{"formula": "C16H24Cl2N2O4", "sg": "P-1", "xc": "r2SCAN+rVV10", "absolute value of the nuclear quadrupole coupling constant of chlorine [MHz]": 66.9, "highest ν_NQR(Cl) [MHz]": 33.5}
{"formula": "AgGa3Al", "sg": "P6_3mc", "xc": "DFT (r2SCAN)", "⟨q_Bader⟩(Ag) [e]": -0.13, "⟨q_Bader⟩(Ga) [e]": -0.13, "⟨q_Bader⟩(Al) [e]": 0.53}
{"formula": "C7H7CuINO2", "sg": "P21/c", "xc": "r2SCAN+rVV10", "shear modulus μ [GPa]": 7.3, "Young modulus [GPa]": 18.9, "Poisson's ratio σ": 0.29, "density ρ [g/cm3]": 2.56, "hydrostatic bulk modulus [GPa]": 13.5, "universal anisotropy index A^U": 1.9}
{"formula": "cubic AlAs", "case": "biaxial ε∥ = -1.5%, (001) plane", "observed": "unstrained AlAs (F-43m): thermal conductivity = 98 W/(m K) (300 K), thermal conductivity = 0.9 W/(cm K) (300 K, lattice part); unstrained AlAs (zincblende, F-43m): thermal conductivity = 0.8 W/(cm K), or 80 W/(m K)", "xc": "DFT-PBEsol", "lowest zone-center optical phonon frequency (negative if imaginary) [cm⁻¹]": 358.1, "directionally averaged lattice thermal conductivity κL at 300 K [W m-1 K-1]": 72.67, "in-plane (⊥ c) lattice thermal conductivity at 300 K [W m-1 K-1]": 71.34, "lattice thermal conductivity in the c direction at 300 K [W m-1 K-1]": 75.32, "mean κ_lat of the monoisotopic crystal at T = 300 K [W m-1 K-1]": 72.67}
{"formula": "Y3AgZn3Si2", "sg": "P-62m", "xc": "PET-OMat-S (machine-learned potential)", "lowest zone-center optical phonon frequency (negative if imaginary) [cm⁻¹]": 99.19}
{"formula": "SrMg3In9", "sg": "C2/m", "xc": "DFT (r2SCAN)", "⟨q_Bader⟩(Sr) [e]": 1.38, "⟨q_Bader⟩(Mg) [e]": 1.44, "⟨q_Bader⟩(In) [e]": -0.63}
{"formula": "inverse Heusler Fe2CoSi", "observed": "a = 5.64 Å (polycrystal, 295 K, powder X-ray diffraction)", "xc": "DFT-PBE", "length of lattice vector a [angstrom]": 5.603}
{"formula": "Ta3V3C", "sg": "Fd-3m", "xc": "DFT-PBEsol", "average linear CTE at 300 K from full quasi-harmonic PBEsol calculations [ppm/°C]": 5.1, "proportion of the positive thermal expansion contribution cancelled by negative-Grüneisen phonons at 300 K in PBEsol [%]": 0.00}